Simulation summary

Task: estimate the r²SCAN result for the Al_{C}–C_{i} pair in diamond (carbon) (remark: Al_C–C_i(+3) has rearranged away from the named sites; Al_C–C_i(+3) may not be converged; Al_C–C_i(+2) has rearranged away from the named sites).
Answer: transition level above valence band (+3/+2) 0.12 eV

Q: What does PBEsol+DMFT at 600 K with J = 0 eV give for double perovskite La2LiMoO6 (j: 0.0, double counting: following, bands: pbesol, kelvin: 600)?
A: The magnetic ions' share of the states at the poorer edge of the gap by DMFT, taken as 0 if there is no gap or a wide band sets it is 0.00 %.

Task: estimate the PBEsol result for AgNbPd [I4mm, #107] (on the lattice of ZrPdAg) (remark: doubtful: the average over energy may be far from the value at the Fermi level itself, and can even change the other way).
Answer: density of states within about 0.2 eV of the Fermi level 0.657 states/eV per atom

Q: What does r²SCAN give for GeMgNi [Pnma, #62]?
A: The reflectance (450 nm) is 42 %, the reflectance (550 nm) is 51 %, the reflectance (633 nm) is 59 % and the reflectance (650 nm) is 59 %.

Q: What does r²SCAN give for AgInMg14 [P4/mmm, #123]?
A: The absorption of a small sphere in water (400 to 700 nm) is 5.4 μm²/μm³ and the absorption of a small sphere in water (700 to 1350 nm) is 1.2 μm²/μm³.

Task: estimate the HISS result for α-tin(II) sulfide [Pnma, #62] (+1% uniaxial strain along [001]).
Answer: computed smallest direct gap 1.971 eV
In experiments on unstrained SnS (orthorhombic puckered-layer (Pmcn), Pnma), the smallest direct gap is 1.28 eV (300 K, polarized reflection/transmission).

Q: What does r²SCAN give for a (001)-oriented surface of Al3MnN4 [Cm, #8]?
A: The surface energy is 1.8 J/m².

Q: What does PBEsol give for AgCu2Ni [I-4m2, #119]?
A: The elastic Debye temperature is 326.9 K.